When HfP₂S₆ (R3) is calculated with r²SCAN+rVV10, the B0 is 22 GPa.
We ran r²SCAN on NbCuS₃ (Pnma) and found that its B0 is 46 GPa.
When Ba3CaS4 (Cmmm) is calculated with r²SCAN+rVV10, the B0 is 49 GPa.
We ran r²SCAN on K₄UO₁₁C₃ (C2/c) and found that its B0 is 33 GPa.
When MgSn2F6 (P21/c) is calculated with r²SCAN, the B0 is 10 GPa.
When C₈H₁₂O₂ (P2₁) is calculated with r²SCAN+rVV10, the B0 is 13 GPa.
We ran r²SCAN on ZnCu₂GeTeSe₃ (Cm) and found that its B0 is 64 GPa.
We ran r²SCAN+rVV10 on Sn₄AuRb₃ (Pmmn) and found that its B0 is 18 GPa.
We ran B3LYP on rock salt yttrium antimonide and found that its B0 is 59 GPa. When it is measured, the bulk modulus is 58 GPa.
When C₁₀H₈Br₂I₂Sb₂Pt (P-1) is calculated with rVV10, the B0 is 21 GPa.
When Ni₃Mg₂Sb (R-3m) is calculated with r²SCAN, the B0 is 119 GPa.
We ran HSE06 on BiAl₂Se (R-3m) and found that its B0 is 63 GPa.
We ran r²SCAN on In₃PdSc₄ (P4/mmm) and found that its B0 is 78 GPa.
We ran PET-MAD-S 1.6 (machine-learned potential) on Al₃InSc₂N₆ (P3m1) and found that its B0 is 226 GPa.
When β-manganese orthogermanate is calculated with r²SCAN+U, the B0 is 158 GPa. In experiments on Mn2GeO4 (olivine, Pnma), the bulk modulus is 123 GPa (powder, 300 K, high-pressure synchrotron x-ray diffraction).
When BiSr₂ (I4/mmm) is calculated with r²SCAN+rVV10, the B0 is 28 GPa.
We ran GGA-PBEsol on Rb₂SeBr₆ (Fm-3m) (keeping the Rb₂SeCl₆ lattice) and found that its B0 is 36 GPa.
We ran r²SCAN on fluorite-type lanthanum dihydride and found that its B0 is 64 GPa. Experiment gives it a bulk modulus of 66.7 GPa (at room temperature, by high-pressure x-ray diffraction).
We ran SevenNet-0 (machine-learned potential) on HfRb₂F₄Cl₂ (C2/m) and found that its B0 is 15 GPa.
When Sc₁₅Bi₁₆TlO₄₈ (R3) is calculated with r²SCAN, the B0 is 83 GPa.
We ran PET-OMat-S (machine-learned potential) on A15 Ta₃Si (Pm-3n) and found that its B0 is 195 GPa.
We ran r²SCAN on Co₃Cs₂S₄ (Ibam) and found that its B0 is 34 GPa.
When Al₅CuPdBa (Imm2) is calculated with r²SCAN, the B0 is 76 GPa.
When FeLi₆N₄ (P4₂/nmc) is calculated with r²SCAN, the B0 is 91 GPa.
We ran PET-OMat-S (machine-learned potential) on YMg₂Sr (Fm-3m) and found that its B0 is 28 GPa.
When Mg3BN3 (P4/mmm) (at 5 GPa) is calculated with GGA-PBEsol, the B0 is 138 GPa.
We ran HSE06 on TiZn5 (Cmmm) and found that its B0 is 93 GPa.
When C₆H₁₀EuN₃O₁₁P₂ (C2/c) is calculated with r²SCAN+rVV10, the B0 is 32 GPa.
We ran GGA-PBEsol on HgScOSe (C2/m) and found that its B0 is 50 GPa.
We ran GFN1-xTB (tight binding) on Al₄NP₂As (P3m1) and found that its B0 is 71 GPa.
We ran MACE-MPA-0 (machine-learned potential) on HgAg₂Yb₃Ge₃ (Amm2) and found that its B0 is 58 GPa.
We ran r²SCAN+rVV10 on Rb3Tm2Cu4Br13 (Pn-3) and found that its B0 is 26 GPa.